Mn2WO5 (Cc); r2SCAN+U; largest atomic moment: 4.18 μB; magnetisation: 0.00 T; lead of parallel spins over the best other order: -25 meV per magnetic atom
Yb2CuGe4O12 (P-1), at 300 K; r²SCAN; median free path (heat carriers): 31 nm; median speed (heat carriers): 2.6 km/s; median lifetime (heat carriers): 12 ps
PtAlCrO6 (P42nm), at 300 K; r²SCAN; frequency below which heat is carried in 100 nm grains (50%): 120 cm-1; frequency below which heat is carried in 100 nm grains (90%): 277 cm-1
Cd3BeS4(110) surface (I-42m), S termination above 2 Cd, from the bulk band edges; r²SCAN; surface electron affinity: 4.12 eV
melt-quenched amorphous Zr–Ti–Al (63 at.% Zr, 27 at.% Ti and 10 at.% Al); r²SCAN (remark: a learned potential made the glass; this method failed its lab check); total thermal conductivity at 300 K: 5.10 W/(m K); electronic thermal conductivity at 300 K: 4.49 W/(m K); vibrational thermal conductivity at 300 K: 0.60 W/(m K)
Nb2Mo3 (R-3m); HSE03; volume: 16.3 Å³/atom
Fm-3m Pt(111) on P63/mmc Ti(10-10); r2SCAN+rVV10; work of separation: 6.32 J/m²; shortest distance across: 2.40 Å; contact potential: 1.85 eV
Ag3AuIn3O8 (P-1); r2SCAN shifted to the HSE06 gap; refractive index at long wavelengths: 2.39; electronic permittivity: 5.72; refractive index at 589 nm: 2.29; birefringence at long wavelengths: 0.329; birefringence at 589 nm: 0.361; onset of direct absorption at 1 per μm: 1.46 eV
MnRu5Ga6 (Immm); r²SCAN; largest spin moment within a sphere: 3.68 μB
LiErGe(11-21) surface (P-62m), half a layer of Li termination above 2 Ge; r²SCAN; work function: 3.42 eV
YBiO2I2 (P4mm), +2% biaxial strain in the (001) plane; LDA; volume: 23.2 Å³/atom
Tl2Cr2GeSe6 (C2/m); r2SCAN+rVV10 shifted to the HSE06 gap; calculated onset above band gap: 0.43 eV; onset of direct absorption at 10 per μm: 1.59 eV; direct absorption at 589 nm: 19 per μm; efficiency of an ideal solar cell 0.5 μm thick by direct absorption: 11.1 %
CuCoMnSe3 (P21/m); r2SCAN+rVV10; electrons per atom (filled shells, Cu 3d): 9.6; band centre from the Fermi level (filled shells, Cu 3d): -2.69 eV; electrons per atom (filled shells, Co 3d): 7.6; band centre from the Fermi level (filled shells, Co 3d): -2.90 eV; electrons per atom (filled shells, Mn 3d): 5.4; band centre from the Fermi level (filled shells, Mn 3d): -3.08 eV
SrDy2S4 (Pnma); r²SCAN; electron Frohlich coupling: 1.81; electron polaron binding: 63 meV; electron polaron mass: 0.75 m_e; hole Frohlich coupling: 2.51; hole polaron binding: 91 meV; mean longitudinal polar phonon: 34 meV
Li6W2Te3Se4 (C2); r2SCAN+rVV10; density: 5.86 g/cm³; energy above competing phases: 84 meV/atom; cohesive energy: 3.86 eV/atom
glassy In–Sb–Te (14 at.% In, 10 at.% Sb and 76 at.% Te); r2SCAN+rVV10 (remark: a learned potential made the glass); density: 5.802 g/cm³; Young's modulus: 21.398 GPa; mean coordination: 2.810; mean bond length: 2.875 Å; formation energy: -0.065 eV/atom
2H-WTe2 (P63/mmc), neutral W vacancy, 24-atom cell, Te-rich; optB88-vdW (remark: doubtful: it includes the strain energy of another functional's geometry); defect formation energy: 2.19 eV
Ac2TlIn (Fm-3m); r²SCAN; mean Bader basin volume (Ac): 30.7 Å³; mean Bader basin volume (Tl): 38.8 Å³; mean Bader basin volume (In): 39.5 Å³
magnesium thioaluminate (MgAl2S4) (R-3m); vdW-DF3-opt2; hole mass (harmonic mean over directions): 0.919 m_e
Cs2Pb2BrCl5 (Cm); HSE06; volume: 35.9 Å³/atom
AgAlTiSe4 (I-4); optB88-vdW; volume: 26.6 Å³/atom
Hf3Ti3Ge2Si (P-62m); r²SCAN; density of states within about 0.2 eV of the Fermi level: 0.466 states/eV per atom
Bi3InMo2O12 (C2/c); r²SCAN; quadrupole coupling size (Mo): 2.45 MHz; highest NQR line (Mo): 0.701 MHz
La11Mn3C18 (R-3), (0001) surface, ending in La over La9Mn3C18; r²SCAN; surface energy: 1.10 J/m2
Cs3Bi2Br9 (P-3m1), +1.5% biaxial strain in the (0001) plane; PBEsol; volume: 38.7 Å³/atom; vs experimental value: unstrained Cs3Bi2Br9 (P-3m1): volume 38.79 Å³/atom (diffraction)
AgCu2SbO4 (I-42m); PBEsol (remark: without LO-TO splitting); top optical phonon: 549 cm-1
MnO(PO4) (C2/c); r2SCAN+U; mean electron mass: 3.50 m_e
ZrNi2As (P63/mmc); r²SCAN; bulk modulus: 175 GPa
Sr4Al6O12Se (I-43m), holes in the valence band; r2SCAN + SOC (remark: The holes are so heavy that they may hop rather than move in bands, which the calculation assumes); highest power factor over relaxation time (300 K): 2.2 ×10¹⁰ W/(m K² s); highest power factor over relaxation time (600 K): 1.2 ×10¹⁰ W/(m K² s); highest power factor over relaxation time (900 K): 0.87 ×10¹⁰ W/(m K² s)
Li3MoO3F3 (R3), at 4.5 GPa; PBEsol; volume: 9.6 Å³/atom
MgNbFeCo (P4/mmm), 2 + 2 superlattice; r²SCAN; bulk modulus: 178 GPa
La2SnBr2 (R-3m); r2SCAN+D3(BJ); calculated smallest direct gap: 0.642 eV